First-principles data

Task: estimate the PET-OMat-S (machine-learned potential) result for CrB-type NbB (space group Cmcm) (+1.5% biaxial strain in the (010) plane).
Answer: mean atomic volume 11.8 Å3/atom
Experiment gives unstrained NbB (Cmcm) a volume of 11.39 Å³/atom (diffraction).

Task: estimate the r2SCAN meta-GGA result for KCr5S8 (space group C2/m, no. 12).
Answer: mean atomic volume 18.6 Å3/atom
When KCr5S8 (C2/m) is measured, the volume is 18.20 Å³/atom (diffraction).

Q: What does r2SCAN meta-GGA give for Rb2NiCl5 (space group I4mm)?
A: The mean atomic volume is 29.5 Å3/atom.

Q: What does PET-MAD-S 1.6 (machine-learned potential) give for WMo2Ni2 (space group I4mm, no. 107) (-0.8% uniaxial strain along [001])?
A: The mean atomic volume is 13.6 Å3/atom.

Task: estimate the r2SCAN+U result for BaWF5 (space group C2/c, no. 15).
Answer: mean atomic volume 19.7 Å3/atom

Q: What does r2SCAN meta-GGA give for BiScO3 (space group Pnma, no. 62)?
A: The mean atomic volume is 13.1 Å3/atom.
Experimentally, BiScO3 (C2) has a volume of 13.73 Å³/atom (diffraction).

Task: estimate the r2SCAN meta-GGA result for VRhSn (space group F-43m).
Answer: mean atomic volume 18.1 Å3/atom

Task: estimate the r2SCAN meta-GGA result for Ta3MoNi8Ga4 (space group Pm-3m, no. 221).
Answer: mean atomic volume 12.9 Å3/atom

Q: What does r2SCAN meta-GGA give for In2Ge3N4 (space group P21/m, no. 11)?
A: The mean atomic volume is 15.3 Å3/atom.

Task: estimate the TM result for LiLuS2 (space group R-3m, no. 166) (-4.5% biaxial strain in the (0001) plane).
Answer: mean atomic volume 17.5 Å3/atom

Q: What does PBEsol+U give for Fr2MoCuI6 (space group Fm-3m, no. 225) (at 1.5 GPa) (remark: not the ground state)?
A: The mean atomic volume is 34.2 Å3/atom.

Q: What does PET-OMat-S (machine-learned potential) give for CoGa3 (space group P42/mnm)?
A: The mean atomic volume is 16.0 Å3/atom.
Experimentally, CoGa3 (P42/mnm) has a volume of 15.64 Å³/atom (diffraction).

Q: What does DFT (PBEsol) give for Hg2Cd3Se4Te (space group Imm2, no. 44)?
A: The mean atomic volume is 29.7 Å3/atom.

Q: What does r2SCAN meta-GGA give for K2NaScF6 (space group I4/m, no. 87)?
A: The mean atomic volume is 14.9 Å3/atom.
In experiments on K2NaScF6 (Fm-3m), the volume is 15.20 Å³/atom (diffraction).

Q: What does r2SCAN meta-GGA give for inverse spinel MgIn2O4 (space group Imma, no. 74)?
A: The mean atomic volume is 12.5 Å3/atom.

Task: estimate the DFT (PBEsol) result for Hg3SSeTe (space group P3m1, no. 156).
Answer: mean atomic volume 29.4 Å3/atom

Q: What does r2SCAN meta-GGA give for TiPd5Al (space group P4/mmm, no. 123)?
A: The mean atomic volume is 15.3 Å3/atom.

Q: What does r2SCAN meta-GGA give for CaFe2O4-type BaGd2O4?
A: The mean atomic volume is 16.1 Å3/atom.

Q: What does r2SCAN meta-GGA give for Ca3HgZn2Al10Te20 (space group P1, no. 1)?
A: The mean atomic volume is 32.1 Å3/atom.

Task: estimate the rVV10 result for Zr2TiS3H3Cl3 (space group Cm, no. 8).
Answer: mean atomic volume 16.6 Å3/atom

Task: estimate the r2SCAN meta-GGA result for Li4GeTcO6 (space group C2, no. 5).
Answer: mean atomic volume 8.9 Å3/atom

Task: estimate the r2SCAN meta-GGA result for In2NP (space group P3m1, no. 156) (-0.75% biaxial strain in the (0001) plane).
Answer: mean atomic volume 20.1 Å3/atom

Task: estimate the rVV10 result for HgInTeI (space group P3m1, no. 156) (+1.6% biaxial strain in the (0001) plane).
Answer: mean atomic volume 38.3 Å3/atom

Task: estimate the HSE06 hybrid DFT result for YCoAl5 (space group P4/mmm) (+1% uniaxial strain along [100]).
Answer: mean atomic volume 17.1 Å3/atom

Task: estimate the HSE12s result for Nb3Ru4In (space group R-3m) (+0.75% biaxial strain in the (0001) plane).
Answer: mean atomic volume 15.6 Å3/atom

Q: What does r2SCAN+rVV10 give for MgHf4Te8 (space group R-3m, no. 166)?
A: The mean atomic volume is 29.5 Å3/atom.

Q: What does PBE0 give for LaZr15O32 (space group P1, no. 1)?
A: The mean atomic volume is 12.0 Å3/atom.

Q: What does r2SCAN meta-GGA give for Tb2RuGe2 (space group C2/m, no. 12)?
A: The mean atomic volume is 20.7 Å3/atom.
In the lab, Tb2RuGe2 (C2/m) shows a volume of 20.61 Å³/atom (diffraction).

Task: estimate the DFT (PBEsol) result for Mg3HfRh8 (space group P3m1, no. 156).
Answer: mean atomic volume 15.6 Å3/atom

Task: estimate the EAM (force field) result for NiPd2 (space group C2/m) (at 16 GPa).
Answer: mean atomic volume 12.6 Å3/atom

Task: estimate the HSE06 hybrid DFT result for HfIrNi (space group P21/m, no. 11).
Answer: mean atomic volume 15.6 Å3/atom

Q: What does r2SCAN meta-GGA give for Cu3Sn(PO4)4 (space group Pm, no. 6)?
A: The mean atomic volume is 12.4 Å3/atom.